DFT results

Q: What does rVV10 give for HfSnSSe3 (P3m1) (at 1.5 GPa)?
A: The lowest optical phonon frequency at Γ (imaginary shown as negative) is 25.03 1/cm.

Q: What does PET-MAD-S 1.6 (machine-learned potential) give for rock-salt TiC (Fm-3m) (-1.5% uniaxial strain along [001])?
A: The lowest optical phonon frequency at Γ (imaginary shown as negative) is 460.6 1/cm.

Task: estimate the HISS result for manganese monogermanide (P6/mmm, #191) (remark: doubtful).
Answer: lowest optical phonon frequency at Γ (imaginary shown as negative) 83.68 1/cm

Task: estimate the r²SCAN result for cubic boron nitride (+2% uniaxial strain along [001], other dimensions held).
Answer: lowest optical phonon frequency at Γ (imaginary shown as negative) 1008 1/cm, average electronic part of the relative permittivity 4.477, orientationally averaged refractive index in the long-wavelength limit 2.116 and birefringence (n_e − n_o) 0.021
Experimentally, unstrained BN (F-43m) has a refractive index of 2.1 (300 K, infrared). Experimentally, unstrained BN (cubic, F-43m) has an electronic permittivity of 4.5 (300 K). Experimentally, unstrained BN (hexagonal layered (hBN), P63/mmc) has a size of the birefringence of 0.9 (single crystal, at 250 nm, optically negative, imaging spectroscopic ellipsometry).

Task: estimate the PBEsol result for NbWRhCu (Pmm2, #25).
Answer: lowest optical phonon frequency at Γ (imaginary shown as negative) 72.53 1/cm

Q: What does MACE-MPA-0 (machine-learned potential) give for Hf₄AlN₂Te (P6̄m2, #187)?
A: The lowest optical phonon frequency at Γ (imaginary shown as negative) is 52.38 1/cm.

Task: estimate the r²SCAN result for RuPt (P4/mmm, #123) (+4.5% shear strain between [100] and [001]).
Answer: lowest optical phonon frequency at Γ (imaginary shown as negative) 141.0 1/cm

Task: estimate the B3LYP result for Rb2PtSe2 (Immm) (+3.6% biaxial strain in the (100) plane, other dimensions held).
Answer: lowest optical phonon frequency at Γ (imaginary shown as negative) 36.23 1/cm

Q: What does HSE06+D3 give for orthorhombic antimony(III) selenide (-3% biaxial strain in the (010) plane, other dimensions held)?
A: The lowest optical phonon frequency at Γ (imaginary shown as negative) is 20.93 1/cm.

Task: estimate the r²SCAN result for Pb₂SeTe (R3̄m, #166) (+3% biaxial strain in the (0001) plane, other dimensions held).
Answer: lowest optical phonon frequency at Γ (imaginary shown as negative) -50.85 1/cm

Q: What does EAM (force field) give for TaMo5 (P2/m) (+2% uniaxial strain along [100], other dimensions held)?
A: The lowest optical phonon frequency at Γ (imaginary shown as negative) is 136.7 1/cm.

Task: estimate the PBEsol result for NbAgCo₃Ni (R3m, #160) (+1.5% biaxial strain in the (0001) plane).
Answer: lowest optical phonon frequency at Γ (imaginary shown as negative) 124.3 1/cm